Cu3VS3Se (R3m, rhombohedral), -0.75% [11-20] uniaxial strain
functional: HSE06 hybrid DFT
average volume per atom: 20.8 A^3/atom

Sr2Ni2As2N (C2/m, monoclinic), +2% [001] uniaxial strain
functional: SevenNet-l3i5 (machine-learned potential)
average volume per atom: 20.0 A^3/atom

Ag4Au2TaNbSe8 (P-4m2)
functional: r2SCAN+SOC
average volume per atom: 29.2 A^3/atom

Cs2AuIrCl6 (Fm-3m, cubic)
functional: HSE06 hybrid DFT
average volume per atom: 26.9 A^3/atom

SrLaRh2N2 (P-4m2, tetragonal)
functional: r2SCAN meta-GGA
average volume per atom: 18.2 A^3/atom

BiSb3S2Se2Te2 (Pm, monoclinic), -3.6% [100] uniaxial strain
functional: HSE06+D3
average volume per atom: 28.5 A^3/atom

CsInO2 (R-3m, rhombohedral)
functional: MACE-MPA-0+D3(BJ) (machine-learned potential)
average volume per atom: 17.3 A^3/atom

GeGa2O4 (Ama2), +2% biaxial strain in the (010) plane
functional: DFT (PBEsol)
average volume per atom: 14.9 A^3/atom

Nb8Hf (I4/mmm)
functional: r2SCAN meta-GGA
average volume per atom: 18.5 A^3/atom

ordered Ta0.5Nb0.5O2 (R3m, rhombohedral)
functional: HSE06+D3(BJ)
average volume per atom: 11.9 A^3/atom

ordered Hf0.75Ti0.25P (P-6m2, hexagonal)
functional: DFT (PBEsol)
average volume per atom: 16.9 A^3/atom

Mg2C (Fm-3m), +1% uniaxial strain along [111]
functional: r2SCAN meta-GGA
average volume per atom: 13.3 A^3/atom

K3Ta2AsO9 (P-3m1)
functional: DFT (PBEsol)
average volume per atom: 11.8 A^3/atom

ScMn2Zn4 (I4/mmm, tetragonal)
functional: r2SCAN meta-GGA
remark: not the ground state; doubtful: two programs disagree under PBEsol
average volume per atom: 15.5 A^3/atom

Mg2PtPd3 (Cmmm, orthorhombic), (001)-plane biaxial strain: +2.25%
functional: HSE12s
average volume per atom: 15.5 A^3/atom

HfZr4Zn (P4/mmm, tetragonal), (100)-plane biaxial strain: +1.5%
functional: DFT (PBEsol)
average volume per atom: 21.1 A^3/atom

Cr2MnAl (P4mm, tetragonal)
functional: r2SCAN meta-GGA
average volume per atom: 13.4 A^3/atom

NaLa3Te4 (P6_3/mmc, hexagonal)
functional: r2SCAN+rVV10
average volume per atom: 34.4 A^3/atom

zinc blende ZnSe
functional: DFT (PBEsol)
average volume per atom: 22.4 A^3/atom
experiment: volume = 22.55 Å³/atom (diffraction)

KLiI2Br6 (P1, triclinic)
functional: r2SCAN+rVV10
average volume per atom: 33.8 A^3/atom

Rb2LiFeMo3O12 (Pnma, orthorhombic)
functional: r2SCAN+U
average volume per atom: 16.0 A^3/atom

ScCu2 (P6/mmm, hexagonal)
functional: OFR2
average volume per atom: 15.3 A^3/atom

Li3Rh2US6 (C2/m, monoclinic)
functional: r2SCAN meta-GGA
average volume per atom: 17.1 A^3/atom

HfCu2Ga2 (P4/nmm, tetragonal)
functional: r2SCAN meta-GGA
average volume per atom: 15.1 A^3/atom

YPd2In3 (P6/mmm, hexagonal)
functional: r2SCAN+D3(BJ)
average volume per atom: 20.8 A^3/atom

Al5N3O3 (Pmm2, orthorhombic)
functional: SCAN
average volume per atom: 11.2 A^3/atom

PtAu2 (C2/m, monoclinic)
functional: CHGNet 0.3.0 (machine-learned potential)
average volume per atom: 17.3 A^3/atom

SrCuZn6 (P4/mmm, tetragonal)
functional: r2SCAN meta-GGA
average volume per atom: 18.1 A^3/atom

SnPtSSe3 (Pm)
functional: DFT-LDA
remark: doubtful: it relaxed to a cell whose proportions differ from the given one's by over 8%
average volume per atom: 21.1 A^3/atom

InGaS3 (Cmc2_1, orthorhombic)
functional: PET-OMAD-S+D3(BJ) (machine-learned potential)
average volume per atom: 21.1 A^3/atom

ZrV6Sn6 (P6/mmm, hexagonal)
functional: r2SCAN meta-GGA
average volume per atom: 18.3 A^3/atom

Au6Ga2Al (C2/m, monoclinic)
functional: r2SCAN meta-GGA
average volume per atom: 17.8 A^3/atom